Co2CuAl (P4/mmm) by MACE-MPA-0 (machine-learned potential) (remark: without LO-TO splitting) -> ω_max(Γ) 296 cm^-1
tausonite (SrTiO3), (111) plane strained biaxially by +2.4% by PBEsol (remark: without LO-TO splitting) -> ω_max(Γ) 511 cm^-1 [measured: unstrained SrTiO3 (cubic perovskite, Pm-3m): highest zone-centre phonon 546 cm⁻¹ (earlier experimental reports)]
PtO2 (P63mc) by rev-vdW-DF2 (remark: without LO-TO splitting) -> ω_max(Γ) 577 cm^-1 [measured: PtO2 (α, P-3m1): highest zone-centre phonon 560 cm⁻¹ (Eg, highest of Raman-active modes only, Raman scattering)]
orthorhombic Pd3Ag2Sn (Cmmm) by PBEsol (remark: without LO-TO splitting) -> ω_max(Γ) 196 cm^-1
rhombohedral KHCl2 (R-3m) by SevenNet-0 (machine-learned potential) (remark: without LO-TO splitting) -> ω_max(Γ) 714 cm^-1
monoclinic RbBa2(N3)5 (P2/c) by r2SCAN (remark: without LO-TO splitting) -> ω_max(Γ) 2183 cm^-1
tetragonal HfZrB2 (P4/mmm) by LDA (remark: without LO-TO splitting) -> ω_max(Γ) 565 cm^-1
CoAsO4 (C2/m), +2.4% biaxial strain in the (100) plane by rVV10 (remark: without LO-TO splitting) -> ω_max(Γ) 598 cm^-1
Si3C (C2/m) by GFN1-xTB (tight binding) (remark: without LO-TO splitting) -> ω_max(Γ) 556 cm^-1
trigonal KYCoCl6 (P312) by PET-OMat-S (machine-learned potential) (remark: without LO-TO splitting) -> ω_max(Γ) 260 cm^-1
cubic TaNbNiAl (F-43m) by PBEsol (remark: without LO-TO splitting) -> ω_max(Γ) 295 cm^-1
RbNa2H3 (Immm), -0.75% uniaxial strain along [001] by r2SCAN (remark: without LO-TO splitting) -> ω_max(Γ) 929 cm^-1